Simulation summary

Compound; Symmetry; Case; Functional; Remark; Result; experimental value
inverse spinel cobalt orthotitanate; #74; -; DFT (PBEsol); "not the ground state; doubtful: the moment doesn't fit the electron count, so bands are partly filled on this k-mesh"; "DOS within ~0.4 eV of EF 0.712 states/eV per atom; electron spin polarization in an energy window around EF -56.17 %; maximum spin magnetic moment on a single atom 2.498 Bohr magnetons"; Co2TiO4 (alloy, Fd-3m): ordered moment 2.11 μB (for Co, 1.6 K, neutron powder diffraction)
rhombohedral AuIn2Cu2Sb (gold indium copper antimonide); #166; -; optB88-vdW; -; DOS within ~0.2 eV of EF 0.316 states/eV per atom; -
Cu2HgGe0.467Sn0.533S4; #121; random substitutional alloy; DFT (r2SCAN); -; "mean first-shell distance R for Ge–S pairs 2.27 Å; mean first-shell distance R for Sn–S pairs 2.43 Å"; -
CaMg2Y3; P4/mmm; Cd substituting for Mg, 1 in 8; hybrid DFT (HSE06); -; DOS within ~0.4 eV of EF 0.804 states/eV per atom; -
hexagonal vanadium diselenide; #194; two-dimensional structure, 2-layer; HSE06+D3(BJ); -; calculated band gap 0.00 eV; -
monoclinic C18H8N2; #14; -; r2SCAN+rVV10; -; average volume per atom 11.1 Å^3/atom; -
LiBaAs; P63/mmc; -; PET-MAD-S 1.6 (machine-learned potential); -; average volume per atom 27.2 Å^3/atom; -
LaMg2P2; P-3m1; -; DFT (r2SCAN); -; maximum ρλ over the transport axes 511 ×10⁻¹⁶ Ω m²; -
orthorhombic Mg6Ge2Si; #71; at 600 kelvin; DFT (r2SCAN); -; "κL 3.3 W/m-K; monoisotopic lattice thermal conductivity 3.4 W/m-K; κ_lat (grain size 100 nm) 2.7 W/m-K; lattice thermal diffusivity (D_lat) 1.8 mm²/s; isochoric heat capacity per unit volume 1.89 MJ/(m³ K); heat-capacity-weighted anharmonic phonon linewidth as a percentage of frequency 2.8"; -
triclinic Ag24OS7Br8; #2; (001)-oriented surface; DFT (r2SCAN); perhaps lowered by a distortion; specific surface energy 0.13 J m⁻²; -
monoclinic Ca2La3Pt2 intermetallic; #12; -; DFT (r2SCAN); -; "shear modulus μ 18.6 GPa; Young's modulus 47.4 GPa; transverse contraction ratio 0.27; mass density 6.61 g/cm³; bulk modulus of elasticity 33.0 GPa; universal anisotropy index A^U 0.52"; -
SnS3; P21/m; -; hybrid DFT (HSE06); -; calculated minimum vertical gap between the valence and conduction bands 0.89 eV; -